Computed values

We ran GGA-PBEsol on Nb2MoCN2 in P3m1 and found that its lowest optical phonon frequency at Γ (imaginary shown as negative) is 175.1 cm⁻¹, its phonon-limited in-plane resistivity ρ<sub>ab</sub> at 300 K is 24.13 uOhm cm, its phonon-limited resistivity along the c axis at 300 K is 68.14 uOhm cm, its electron-phonon mass enhancement parameter λ is 0.178 and its electronic mean free path at T = 300 K is 10.22 nm. We ran DFT-LDA on UB<sub>6</sub> in Pm-3m (compare: mixture) and found that its LDA-calculated energy gap is 0.00 eV. When Al<sub>2</sub>B<sub>3</sub>As<sub>4</sub>P in Cm is calculated with GGA-PBEsol (remark: doubtful: the gap is so narrow that the bands may be inverted), the conduction-band effective mass is 0.36 m₀. We ran PET-OMAD-S (machine-learned potential) on GeC<sub>7</sub> in P-43m and found that its cell volume per atom is 7.1 Å^3/atom. When Rb<sub>2</sub>CuInCl<sub>6</sub> in Fm-3m is calculated with r²SCAN, the cell volume per atom is 25.8 Å^3/atom. When Bi<sub>2</sub>WO<sub>6</sub> in Fmm2 is calculated with r²SCAN, the conduction-band effective mass is 1.50 m₀. When HoAu<sub>2</sub> in I4/mmm is calculated with GGA-PBE (remark: 4f moments left out), the net spin moment is 0.00 μB per atom. When HfNbHS4 in P63/mmc is calculated with r2SCAN+D4, the ρ is 5.20 g/cm3 and the formation energy ΔE<sub>cp</sub> relative to the most competing phases is 52 meV per atom. When TlCa<sub>2</sub>LuO<sub>5</sub> in Cmc2<sub>1</sub> (no spin) is calculated with r²SCAN, the ρ is 7.16 g/cm3 and the cohesive energy E<sub>c</sub> is 5.45 eV/atom. When Na<sub>3</sub>BS<sub>3</sub> in R-3c is calculated with GGA-PBE, the cell volume per atom is 21.7 Å^3/atom. As measured, Na3BS3 (C2/c) has a volume of 20.90 Å³/atom (diffraction). When KLiTe in P4/nmm is calculated with GGA-PBEsol, the cell volume per atom is 29.1 Å^3/atom. Measurements on it find a volume of 30.12 Å³/atom (diffraction). When MnRh<sub>2</sub>P in Fm-3m is calculated with r²SCAN, the formation energy per atom is -0.41 eV/atom.